Task: estimate the DFT-HSE06 result for bismuth antimonate (BiSbO4) (Cmcm, orthorhombic).
Answer: calculated least direct gap 3.85 eV, calculated band gap with spin-orbit coupling 3.31 eV and calculated least direct gap with spin-orbit coupling 3.81 eV

Q: What does DFT-r2SCAN give for Rb6Si2O7 (P21/c, monoclinic) (evaluated at temperature T = 300 K)?
A: The lattice thermal conductivity is 0.71 W/(m K), the isotopically pure lattice thermal conductivity is 0.71 W/(m K), the lattice thermal conductivity in 100 nm grains is 0.64 W/(m K), the lattice thermal diffusivity is 0.41 mm²/s and the isochoric heat capacity is 1.74 MJ/(m³ K).

Q: What does r2SCAN + spin-orbit coupling give for Ni12MnHf3 (P4/mmm, tetragonal)?
A: The spin magnetisation is 0.33 T.

Task: estimate the r2SCAN+rVV10 result for TmPm3Li4Te8 (R-3m, rhombohedral) (remark: 4f levels left out).
Answer: energy above hull 0.0 meV/atom, density 5.87 g/cm³ and formation energy with spin-orbit coupling -1.507 eV/atom

Task: estimate the DFT-PBEsol result for Cu6PtPdMg4 (R-3m, rhombohedral) (1/1 superlattice).
Answer: density of states within about 0.4 eV of the Fermi level 0.322 states/eV per atom

Task: estimate the r2SCAN with HSE06 band edges result for interstitial F (F_i) in lithium hexafluoroaluminate (Li3AlF6) (Pna21, orthorhombic) (defect formation energy minimized over growth conditions).
Answer: formation energy with Fermi level at valence band top (charge +1) 0.80 eV, formation energy with Fermi level at valence band top (charge 0) 2.31 eV and formation energy with Fermi level at valence band top (charge -1) 5.25 eV

Task: estimate the a dielectric-dependent hybrid + spin-orbit coupling result for the interface of yttrium scandate with YGa0.5Lu0.5O3, (001) orientation, at the in-plane lattice constant of Na0.5Ag0.5SbO3.
Answer: calculated first layer's gap 6.891 eV and calculated second layer's gap 6.827 eV

Task: estimate the r2SCAN+U result for Ni2MnPtO8 (P2/m) (at 300 K).
Answer: median free path (heat carriers) 42 nm, median speed (heat carriers) 3.3 km/s and median lifetime (heat carriers) 12 ps

Task: estimate the DFT-PBEsol result for Cu2InAlSe4 (I-4).
Answer: formation energy -0.50 eV per atom

Task: estimate the vdW-DF2 result for Y3Mg5 (I4/mmm, tetragonal) (using the Mg5Sc3 cell parameters).
Answer: density of states within about 0.2 eV of the Fermi level 0.763 states/eV per atom

Q: What does DFT-r2SCAN give for Al3PtHf3Ge2 (P-62m, hexagonal)?
A: The field gradient Vzz (Hf) is -7.67 ×10²¹ V/m², the quadrupole coupling size (Hf) is 625 MHz, the highest NQR line (Hf) is 129 MHz, the field gradient Vzz (Al) is -1.71 ×10²¹ V/m² and the field gradient's asymmetry (Al) is 0.02.

Q: What does rev-vdW-DF2+SOC give for Ir3MnO8 (R-3m, rhombohedral) (+1% strain applied along the [11-20] axis)?
A: The magnetic moment is 0.20 μB per atom.

Q: What does MS-PBEl give for ReSnSSe3 (Pm, monoclinic)?
A: The calculated band gap is 0.00 eV.

Q: What does DFT-r2SCAN give for Pt2RhY (P4/mmm, tetragonal)?
A: The states at the Fermi level per eV per atom of its element (Y 4d) is 0.35, the states at the Fermi level per eV per atom of its element (Rh 4d) is 1.36 and the states at the Fermi level per eV per atom of its element (Pt 5d) is 0.78.

As measured, Pd (Fm-3m) has a C44 of 71.7 GPa (at room temperature, on a single crystal).
Q: What does BLYP give for palladium (Pd) (Fm-3m, cubic)?
A: The elastic constant C33 is 153 GPa, the elastic constant C44 is 48.6 GPa and the elastic constant C66 is 48.6 GPa.

Task: estimate the DFT-r2SCAN result for BaPdIn6 (P4/mmm).
Answer: absorption of a small sphere in water (400 to 700 nm) 13 μm²/μm³ and absorption of a small sphere in water (700 to 1350 nm) 5.7 μm²/μm³

Task: estimate the DFT-r2SCAN result for a-Ge–Te–Se (36 at.% Ge, 28 at.% Te and 36 at.% Se) (remark: a learned potential made the glass).
Answer: static dielectric constant 15.940

Experiment gives Cs2AgBiBr6 (Fm-3m) a bulk modulus of 27.3 GPa.
Q: What does revPBE+D3 give for cesium silver bismuth bromide (Cs2AgBiBr6) (Fm-3m, cubic)?
A: The bulk modulus is 22 GPa.

Q: What does r2SCAN+rVV10 with HSE06 band edges give for interstitial S (S_i) in NdTlS2 (R-3m, rhombohedral) (remark: further charges may be stable; 4f levels left out)?
A: The transition level above valence band (0/-2) is 1.17 eV and the transition level below conduction band (0/-2) is 0.99 eV.

In the lab, TbNiSO7H3 (Pnma) shows a volume of 10.14 Å³/atom (223 K, diffraction).
Task: estimate the r2SCAN+U result for TbNiSO7H3 (Pnma, orthorhombic).
Answer: volume 10.0 Å³ per atom

Q: What does rVV10 give for Br substituting for Cl in Y2H2ClI3 (P3m1) (1 in 4)?
A: The substitution energy is 0.37 eV.

Task: estimate the DFT-r2SCAN result for HgCd(SeCN)4 (I-4).
Answer: electrons per atom (filled shells, Hg 5d) 10, band centre from the valence band top (filled shells, Hg 5d) -5.81 eV, electrons per atom (filled shells, Cd 4d) 9.9, band centre from the valence band top (filled shells, Cd 4d) -7.57 eV, electrons per atom (filled shells, C 2p) 2.1 and band centre from the valence band top (filled shells, C 2p) -4.02 eV

Task: estimate the r2SCANh result for GdSiO (C2/m, monoclinic) (-1% strain applied along the [11-20] axis).
Answer: volume 17.7 Å³ per atom

Q: What does DFT-HSE06 give for Zn5Au (P-62m, hexagonal) (-1.5% (0001) biaxial strain)?
A: The lowest optical phonon at the zone centre (negative if imaginary) is 82.16 cm⁻¹.

Task: estimate the HSEsol result for SnZnS2 (C2/m, monoclinic).
Answer: volume 20.1 Å³ per atom

Task: estimate the DFT-PBEsol result for Mg5SSeTe3 (R3m) (-1.6% uniaxial strain along [0001]).
Answer: lowest optical phonon at the zone centre (negative if imaginary) 25.53 cm⁻¹, mean electronic relative permittivity 5.286, long-wavelength refractive index (mean over directions) 2.299 and birefringence (extraordinary less ordinary index) -0.010

Q: What does r2SCAN+rVV10 give for HgGdRbTe3 (Cmcm, orthorhombic)?
A: The largest spin moment within a sphere is 7.02 μB and the best other order less best altermagnet is -0.8 meV per magnetic atom.

Q: What does DFT-r2SCAN give for Cu3Pt4Ni2 (C2/m, monoclinic)?
A: The elastic constant (C44) is 103 GPa, the elastic constant (C55) is 61.4 GPa, the elastic constant (C66) is 100 GPa, the elastic constant (C15) is 38.0 GPa, the elastic constant (C25) is -3.6 GPa and the elastic constant (C35) is -16.5 GPa.

Task: estimate the r2SCAN+U result for YCrO4 (I4122).
Answer: energy above hull 0.0 meV/atom and density 4.31 g/cm³

Q: What does r2SCAN+rVV10 give for ordered Mg0.75Cd0.25Te (P-4m2, tetragonal)?
A: The electron density of states mass is 0.19 m_e, the effective density of conduction states at 300 K is 2e+18 per cm³, the distance to the next conduction band is 0.53 eV, the hole mass is 0.93 m_e, the hole density of states mass is 2.3 m_e and the effective density of valence states at 300 K is 8.8e+19 per cm³.

Task: estimate the PBEsol + spin-orbit coupling result for full-Heusler Ni2HfSn (Fm-3m).
Answer: phonon energy below which half of the resistivity at 77 K lies 8.3 meV

Task: estimate the r2SCAN+rVV10 result for Ta2SiTe4 (P21/c, monoclinic) (temperature: 300).
Answer: lattice thermal conductivity along c at 300 K by the Boltzmann equation in r2SCAN 18.37 W/(m K)